Simulation summary

UReB4 in Cmmm; r2SCAN; product of resistivity and electron mean free path along the least favourable axis 38.5 ×10⁻¹⁶ Ω m²
YCo5P3 in Pnma; r2SCAN (remark: metallic, and in good metals electrons carry most of the heat); ratio of bulk to shear moduli (K/G) 1.68; longitudinal acoustic velocity 6.96 km s⁻¹; transverse acoustic velocity 4.01 km s⁻¹; vm 4.45 km s⁻¹; Debye temperature TD 578 K; lower limit of lattice thermal conductivity 1.6 W/m·K
ordered W₀.₂₅Mo₀.₇₅Se₂ in P6̄m2, no. 187; r2SCAN+rVV10 shifted to the HSE06 gap; static refractive index n(0) 3.57; high-frequency dielectric constant 12.7; index of refraction at 589 nm 4.32; Δn (long-wavelength limit) 0.732; birefringence (λ = 589 nm) 1.346; direct absorption edge (α = 1 μm⁻¹) 1.83 eV
K₃MnCl₇ in P4/mbm, no. 127; r2SCAN+U+rVV10; Néel temperature 38 K; magnetic transition temperature (MFA) 56 K; Curie–Weiss temperature 42 K; magnon bandwidth 18 meV; speed of the fastest magnons 2.3 km s⁻¹; slowest magnon speed 1.2 km s⁻¹
CoFCl in P2₁/m, no. 11, UUDD spin arrangement; rev-vdW-DF2; maximum local spin moment 2.446 μB; ΔE with respect to the parallel-spin start 107.4 meV per Co atom
4H-zinc monosulfide in P6₃mc, no. 186, (101̄0)-oriented surface, outermost layer a half layer of Zn₂S₂, subsurface ZnS, from the bulk band edges; HSE06; surface ionisation energy 6.9 eV; vs observed: ZnS (phase not stated): surface ionisation energy 7.5 eV
1T-titanium disulphide, -1% uniaxial strain parallel to [112̄0]; r2SCAN+D3(BJ); lowest zone-center optical phonon frequency (negative if imaginary) 141.1 1/cm
Ba₂CaF₆ in Immm, no. 71, Caᵢ, in the growth limit that most favours this defect; r2SCAN with HSE06 band edges; formation energy at the VBM for charge state +2 -11.90 eV
TmMgIn in P6̄2m, no. 189; r2SCAN; mean Bader charge on thulium atoms 1.40 e; mean Bader charge on magnesium atoms 1.39 e; mean Bader charge on indium atoms -2.79 e
SrAg2RhF8 in P2/m; r2SCAN; zz component of the Rh electric-field-gradient tensor in its principal axis system -3.94 ×10²¹ V/m²; EFG asymmetry parameter η at the Rh site 0.65
CuCrZrS₄ in Imma, no. 74; r2SCAN; elastic constant C11 160 GPa; elastic constant C12 53.0 GPa; elastic constant C13 63.4 GPa; elastic constant C22 149 GPa; elastic constant C23 70.3 GPa; elastic constant C33 127 GPa
La6Cu6O17 in C2/m; r2SCAN; La 5d PDOS at EF (states/eV/La atom) 0.010; La 4f PDOS at EF (states/eV/La atom) 0.007; Cu 3d PDOS at EF (states/eV/Cu atom) 0.27; O 2p PDOS at EF (states/eV/O atom) 0.12
CaMg₂Bi₂ in P3̄m1, no. 164; HSE06; total magnetic moment per atom 0.0 μB/atom
Pb2ZrTiO8 in P2/c; HSE06; calculated energy band gap 3.3 eV
hexagonal InGaO3 in P63/mmc, Mg on Ga's site; r2SCAN with HSE06 band edges; (-/0) CTL above the VBM 1.26 eV; (-/0) CTL below the CBM 2.02 eV
AgAlGeTe₄ in I4̄, no. 82; HSE06, on the structure from r2SCAN+rVV10; ε∞ (HSE06) 9.16
SrZnOTe in P6₃mc, no. 186; vdW-DF2; calculated direct gap Eg,dir 1.440 eV
C5H9Cl4FeN2 in P21; r2SCAN+rVV10; Néel temperature 4.0 K; magnetic transition temperature (MFA) 10 K; Curie–Weiss temperature -6.3 K
ordered Hf₀.₅Zr₀.₅O₂ in Pc, no. 7, Sr_Hf-Al_Hf associate, ordered alloy structure; PBE0 (remark: the host may rearrange around Al_Hf–Sr_Hf(-1)); binding energy of the complex (positive if bound) for Al_Hf (q = -1) + Sr_Hf (q = 0) → (Al_Hf-Sr_Hf) (q = -1) 1.49 eV
NiPS₃ (nickel hexathiohypodiphosphate) in C2/m, no. 12; r2SCAN+rVV10; electron eff. mass (18° off the (100) normal) 2.5 mₑ; electron mass parallel to the b-axis 3.0 mₑ; electron mass 18° off the c-axis 7.5 mₑ
WN₂ (tungsten dinitride) in Fd3̄m, no. 227; r2SCAN + spin-orbit coupling (remark: The undoped crystal's own electrons and holes change the coefficient by 10 μV/K or more up to 10¹⁸ per cm³ at 900 K, and the second set's often at heavier doping and lower temperature too. Those values hang on the gap, and on giving electrons and holes the same relaxation time. r2SCAN usually makes a gap too narrow. HSE06 gives these bands a gap of 1.36 eV); number density of carriers of each sign without doping at 600 K 1.4e+16 cm⁻³; number density of carriers of each sign without doping at 900 K 4.7e+17 cm⁻³
GaVO₄ (gallium orthovanadate) in P2/c, no. 13; r2SCAN; V/N 10 A^3/atom
Ge₃Si₁₁ in R3m, no. 160; GFN1-xTB (tight binding); conduction-band effective mass 0.36 mₑ
Cd₃SSe₂ in P31m, no. 157; PET-MAD-S 1.6 (machine-learned potential); direction-averaged lattice contribution to the thermal conductivity at 300 K 6.071 W/m·K; κph(300 K) perpendicular to the c axis 5.880 W/m·K; c-axis κ_lat at 300 K 6.452 W/m·K; direction-averaged lattice contribution to the thermal conductivity at 300 K with every element isotopically pure 6.215 W/m·K
Ba₂ZnFeO₆ in Fm3̄m, no. 225; r2SCAN+U; imaginary part of the dielectric constant due to interband transitions at 0.5 eV 7.5; imaginary part of the dielectric constant due to interband transitions at 0.75 eV 2.5; imaginary part of the dielectric constant due to interband transitions at 1 eV 3.8; imaginary part of the dielectric constant due to interband transitions at 1.25 eV 6.3; imaginary part of the dielectric constant due to interband transitions at 1.5 eV 14; imaginary part of the dielectric constant due to interband transitions at 2 eV 5.3
CeCu2Ge2 in I4/mmm, (001) surface, ending in half a plane of Ce over Ge; r2SCAN; change in distance of the outermost Ce atoms from the slab midplane on relaxation -0.40 Å
Na (110) on top of ZrO₂ (001) (tetragonal zirconia type); r2SCAN+rVV10; interface spacing 1.61 Å
Mg₂Cd₄S₂Te₃Se in C2, no. 5; PET-OMat-S (machine-learned potential) (remark: doubtful: the cell and its end members may not have kept one structure); energy relative to the composition-weighted average of MgCd₂SSe₂ and MgCd₂STe₂ in their Immm forms 3.504 meV atom⁻¹
Pt2NiAg3 in C2/m; EAM (force field); lowest zone-center optical phonon frequency (negative if imaginary) 73.87 1/cm
ReC₂O₂I₂ in R3̄, no. 148; r2SCAN+rVV10; V/N 24 A^3/atom; vs observed: volume 24.28 Å³/atom (diffraction)
Mn₅GaSe₈ in F4̄3m, no. 216; r2SCAN (remark: metallic, and in good metals electrons carry most of the heat); ratio of bulk to shear moduli (K/G) 3.47; longitudinal acoustic velocity 4.11 km s⁻¹; transverse acoustic velocity 1.87 km s⁻¹; vm 2.11 km s⁻¹; Debye temperature TD 224 K; lower limit of lattice thermal conductivity 0.55 W/m·K
MgCd₂S₃ in Cmc2₁, no. 36, (010)-oriented surface, 7.1 Å slab; PBEsol; surface ionisation energy 6.2 eV